[r2SCANh] Ra2SiS4 [C2/m]: net spin moment = 0.00 μB/atom
[DFT (PBEsol)] CaTl3 [Pm-3m, no. 221]: atomic volume = 26.8 Å³/atom; vs experiment: volume = 27.54 Å³/atom (diffraction)
[DFT (PBE)] CrLaO4Sr [I4mm, no. 107]: atomic volume = 13.4 Å³/atom
[HSE06 hybrid DFT] zinc-blende ZnS [F-43m], -1.5% biaxial strain in the (001) plane: theoretical band gap = 3.51 eV; vs experiment: unstrained ZnS (zinc-blende, F-43m): band gap = 3.67 eV (298 K, direct, optical absorption)